Calculated properties

* Na2PbMgO4 [P2/m, monoclinic]: r2SCAN+SOC r2SCAN gap with the coupling 1.94 eV
* Rb4GeSiS6 [Cm]: r2SCAN+SOC r2SCAN gap with the coupling 2.81 eV
* Pb2ZnO2I2 [C2/m, monoclinic]: r2SCAN+SOC r2SCAN gap with the coupling 2.30 eV
* C13H22SSi2 [P-1]: r2SCAN+SOC r2SCAN gap with the coupling 2.22 eV
* C5H8N2 [P21/c, monoclinic]: r2SCAN+SOC r2SCAN gap with the coupling 4.84 eV
* LaCo3O6 [C2/m, monoclinic]: r2SCAN+SOC r2SCAN gap with the coupling 1.88 eV
* LiZrPdAl [F-43m, cubic]: r2SCAN+SOC r2SCAN gap with the coupling 0.89 eV
* RbKCl2F8 [I-4]: r2SCAN+SOC r2SCAN gap with the coupling 3.85 eV
* C4H32N2O20P4Zn [P-1, triclinic]: r2SCAN+SOC r2SCAN gap with the coupling 5.92 eV
* Ca2La4Ti5O18 [R-3m, rhombohedral]: r2SCAN+SOC r2SCAN gap with the coupling 2.79 eV
* K2CaH4 [I4/mmm, tetragonal]: r2SCAN+SOC r2SCAN gap with the coupling 3.86 eV
* C13H14N2 [P-1, triclinic]: r2SCAN+SOC r2SCAN gap with the coupling 3.15 eV
* TiMnIrSi [F-43m, cubic]: r2SCAN+SOC r2SCAN gap with the coupling 0.49 eV
* Ca5PoSe4 [I4/m, tetragonal]: r2SCAN+SOC r2SCAN gap with the coupling 1.86 eV
* Y2AgAuO4 [P-6m2, hexagonal]: r2SCAN+SOC r2SCAN gap with the coupling 2.45 eV
* C8H5NO4 [Pna21]: r2SCAN+SOC r2SCAN gap with the coupling 2.99 eV
* Ra2ZrSe4 [I4/mmm, tetragonal]: r2SCAN+SOC r2SCAN gap with the coupling 0.62 eV
* cubic spinel Zn2GeO4 [Fd-3m, cubic]: r2SCAN+SOC r2SCAN gap with the coupling 2.20 eV [measured: Zn2GeO4 (R-3): band gap 4.4 eV (powder, diffuse reflectance)]
* Cs3Ir2H9 [P63/mmc, hexagonal]: r2SCAN+SOC r2SCAN gap with the coupling 2.56 eV
* Fr2KInBr6 [Fm-3m, cubic]: r2SCAN+SOC r2SCAN gap with the coupling 3.01 eV
* Ca3NCl3 [P21/m, monoclinic]: r2SCAN+SOC r2SCAN gap with the coupling 2.98 eV
* C11H11ClNO5Re [Pc, monoclinic]: r2SCAN+SOC r2SCAN gap with the coupling 2.90 eV
* Rb2BiWO4(PO4) [Ibca]: r2SCAN+SOC r2SCAN gap with the coupling 3.90 eV
* SrCu2TiS4 [I222, orthorhombic]: r2SCAN+SOC r2SCAN gap with the coupling 0.52 eV